Within r2SCAN, HfTiBiP (hafnium titanium bismuth phosphide) (space group #164) is found to have a real permittivity ε′ at 633 nm of 3.1 and a dielectric loss factor ε″ at 633 nm wavelength of 17. Mo3PbO8 (molybdenum lead oxide) (space group #71) was studied in HSE06, where its total magnetic moment per atom equals 0.33 Bohr magnetons per atom. Cd3MgTe2S2 (space group #42) was studied in HSE06, where its theoretical bandgap energy equals 1.70 eV. The Sr_{Zr}–H_{i} pair in m-ZrO2 was studied in HSE06 (remark: the host may rearrange around Sr_Zr–H_i(+1); the host may rearrange around Sr_Zr(0)), where its E_bind for Sr_{Zr}⁰ + H_{i}⁺ → (Sr_{Zr}–H_{i})⁺ (positive means attraction) equals 0.32 eV. Within r2SCAN, Mg4V2O9 (magnesium vanadium oxide) (space group #165) (absolute temperature 300 K) is found to have a lattice thermal conductivity (κl) along [100] of 4.8 W/(m K), a κL along b of 4.8 W/(m K) and a lattice thermal conductivity along the c axis of 5.2 W/(m K). Within r2SCAN, Cu2NiGeS4 (space group C2) is found to have an elastic constant C44 of 56.2 GPa, an elastic constant C55 of 30.3 GPa, an elastic constant C66 of 47.1 GPa, an elastic constant C15 of -11.0 GPa, an elastic constant C25 of -2.6 GPa and an elastic constant C35 of 8.9 GPa. ScSiS3 (space group #148) was studied in HSE06, where its theoretical bandgap energy equals 2.06 eV. Within HSE06, BaSnO3 (space group R-3) is found to have a theoretical minimum direct band gap of 4.903 eV. Measurements on BaSnO3 (cubic perovskite, Pm-3m) find a smallest direct gap of 3.1 eV (single crystal, optical transmission). Within r²SCAN+rVV10, BiEuBa2Na3Sb2 (space group #38) is found to have a mean atoms-in-molecules (AIM) basin volume for Na of 10.9 Å^3, a mean atoms-in-molecules (AIM) basin volume for Ba of 31.8 Å^3, a mean atoms-in-molecules (AIM) basin volume for Eu of 26.2 Å^3, a mean atoms-in-molecules (AIM) basin volume for Bi of 66.2 Å^3 and a mean atoms-in-molecules (AIM) basin volume for Sb of 57.4 Å^3. Sc3SbTe2 (space group Immm) was studied in r²SCAN+rVV10, where its specific surface energy of the easiest face in its most favourable termination equals 0.59 J m⁻². Within HSE06, CoMn4O8 (space group R-3m) is found to have a theoretical bandgap energy of 2.16 eV. V3Ru intermetallic (space group #63) was studied in r2SCAN, where its theoretical bandgap energy equals 0.00 eV. C10H12N2 (space group #14) was studied in r²SCAN+rVV10, where its electron effective mass for density of states calculations equals 1.6 m₀, its effective conduction band density of states (300 K) equals 5.2e+19 cm^-3, its energy distance from the lowest conduction band to the next equals 0.22 eV, its hole effective mass mh* equals 2.4 m₀, its valence band DOS mass equals 2.5 m₀ and its effective density of states at the valence band edge at 300 K equals 9.9e+19 cm^-3. Within r2SCAN, Zr(SO4)2 (space group Pnma) is found to have a shear modulus μ of 41.2 GPa, a Young's modulus of elasticity of 106 GPa, a Poisson ratio (ν) of 0.29, a D_calc of 3.63 g/cm³, a bulk modulus B of 82.3 GPa and a universal anisotropic index of 0.19. Experimentally, it has a density of 3.71 g/cm³ (α, single crystal, direct density measurement). Within HSE06, SrBa2SeO6 (space group #225) is found to have a volume per atom of 14.6 Å3/atom. Within r²SCAN+rVV10, rhombohedral RhF3(01-12) with a trigonal Ti6O(10-10) overlayer (remark: this method failed a lab check: work of separation) is found to have an ideal work of separation (W_sep) of 7.22 J m⁻². Within r²SCAN + SOC, C12H14Cl2N2OS (space group #2) is found to have a r2SCAN gap with SOC of 3.02 eV. Within r2SCAN, AuAsO3 (space group #12) (remark: may be too low, without LO-TO splitting) is found to have an upper limit of the phonon spectrum of 760 cm-1. Within r2SCAN, a ZrW2/H-terminated diamond(100) Schottky junction is found to have an interfacial energy σ of 2.84 J m⁻². Within r²SCAN shifted to the HSE06 gap, Na3NdY2S6 (sodium neodymium yttrium sulfide) (space group #12) (remark: 4f levels left out) is found to have a lowest photon energy with direct absorption coefficient α_dir ≥ 1 μm⁻¹ of 3.92 eV, a theoretical onset–gap separation (E_onset − E_gap) of 0.72 eV, a lowest photon energy with direct absorption coefficient α_dir ≥ 10 μm⁻¹ of 4.00 eV, a direct absorption coefficient at 589 nm of 0.00 per μm and a maximum theoretical PV efficiency for a 0.5-micrometer-thick absorber (direct absorption only) of 0.2 %. ScMg5Pt6 intermetallic (space group #65) was studied in r2SCAN, where its N(EF) including spin-orbit coupling equals 0.24 per eV per atom and its cohesive energy with SOC equals 4.57 eV atom⁻¹. B2 YAg(100) on cubic GaAs(100) was studied in r²SCAN+rVV10 with HSE06 band edges (remark: this method failed a lab check: a barrier's change between two metals on one substrate), where its electron Schottky barrier equals 0.81 eV and its hole Schottky barrier equals 0.50 eV. Within SevenNet-l3i5 (machine-learned potential), Cd3BeS2Te2 (space group #160) is found to have a shear modulus (VRH average) of 14.96 GPa, a modulus of elasticity (Hill average) of 40.44 GPa, an elastic modulus C11 of 65.96 GPa, an elastic modulus C12 of 34.33 GPa, an elastic modulus C13 of 31.54 GPa and an elastic modulus C33 of 84.82 GPa. ZrIr3Al2 intermetallic (space group #123) was studied in r2SCAN, where its ε″ (interband, 0.5 eV) equals 25, its ε″ (interband, 0.75 eV) equals 12, its ε″ (interband, 1 eV) equals 6.6, its ε″ (interband, 1.25 eV) equals 5.3, its ε″ (interband, 1.5 eV) equals 7.1 and its ε″ (interband, 2 eV) equals 14. Within r²SCAN+rVV10, C5H4N6O4 (space group #29) is found to have a N 2p PDOS per atom integrated over occupied states of 3.0 and a normalized first moment of the occupied N 2p projected density of states about the VBM of -4.06 eV. Within r²SCAN+rVV10 with HSE06 band edges, F_{S} in Ba3TiS5 (barium titanium sulfide) (space group #140) (Wyckoff 4c, x = 0, y = 0, z = 0) is found to have a (0/+) CTL above the VBM of 2.11 eV and a donor ionization energy (0/+) of 0.10 eV. Within r²SCAN+U+rVV10, Tl2Ni(H2P2O7)2·2H2O (space group P-1) is found to have a compression modulus of 26 GPa. BiInSe3 (bismuth indium selenide) (space group #164) (nonmagnetic calculation) was studied in rev-vdW-DF2, where its D_calc equals 6.69 g/cm³. Within HSE06, H_{O} in aluminum-nitrogen-oxygen glass (42.9 at.% Al, 14.3 at.% N and 42.9 at.% O) (⟨…⟩ over sites) (remark: this method missed its lab check in oxides; a learned potential made the glass) is found to have a vertical transition level (0 → +1) relative to the valence band maximum of 1.51 eV and a vertical charge transition level below the CBM, charge 0 to +1 of 3.02 eV. ZrWSi (zirconium tungsten silicide) (space group #62) was studied in r2SCAN, where its shear modulus μ equals 115 GPa, its Young's modulus of elasticity equals 288 GPa, its Poisson ratio (ν) equals 0.26, its D_calc equals 9.97 g/cm³, its bulk modulus B equals 199 GPa and its universal anisotropic index equals 0.66. S8O (space group #29) was studied in HSE06, where its theoretical direct gap Eg^dir equals 3.29 eV and its theoretical band gap in the presence of spin-orbit coupling equals 3.19 eV. Within r²SCAN+D3(BJ), the (110) surface of ScAgCuIn (space group F-43m) (13.8 Å film) is found to have a surface energy σ of 1.60 J m⁻².